Calculated properties

According to r²SCAN, of the electrons alone, CoCuO₂ delafossite has a refractive index of 3.231 and a birefringence of 0.292.
According to DFT (r2SCAN), tetragonal MnLiSe₂ (P4/mmm, No. 123) has a largest atomic moment of 4.13 μB, a magnetisation of 0.63 T, a size of the spin polarisation at Fermi level of 95 % and a lead of parallel spins over the best other order of 47 meV per magnetic atom.
At the DFT (r2SCAN) level, TaWB2 (Amm2) shows a density of 14.91 g/cm³, an energy above competing phases of -7 meV/atom, a cohesive energy of 7.72 eV/atom and a states at Fermi level of 0.33 per eV per atom.
At the DFT (r2SCAN) level, hexagonal Pt₅Pr (P6/mmm, No. 191) shows a density of 16.70 g/cm³, an energy above competing phases of -70 meV/atom and a states at Fermi level of 0.68 per eV per atom.
At the r²SCAN+rVV10 level, W2O2Te3Se4Cl8 (Cc) shows a volume of 25.7 Å³ per atom. Experimentally, W2O2Te3Se4Cl8 (Cc) has a volume of 25.97 Å³/atom (diffraction).
At the r²SCAN, harmonic level, tetragonal Rh₂LuGe₂ (I4/mmm, No. 139) (element: Lu) shows a lowest optical phonon at Γ (negative if imaginary) by r2SCAN of 85 cm⁻¹, a highest phonon at Γ without the LO shift by r2SCAN of 293 cm⁻¹, a lowest phonon among the waves that double the cell (negative if imaginary) by r2SCAN of 60 cm⁻¹, a most imaginary phonon (negative, or 0 if there is none) by r2SCAN of 0 cm⁻¹, a top of the phonon spectrum by r2SCAN of 298 cm⁻¹ and a mean phonon frequency by r2SCAN of 163 cm⁻¹.
According to DFT (PBEsol), B2 TiRu has a formation energy of -0.76 eV per atom. Experiment gives TiRu (Pm-3m) a formation enthalpy of -154 kJ/mol, or -0.7981 eV/atom (calorimetry).
According to DFT (r2SCAN), ZnAl2 (P-3m1) has a magnetic moment of 0.00 μB per atom.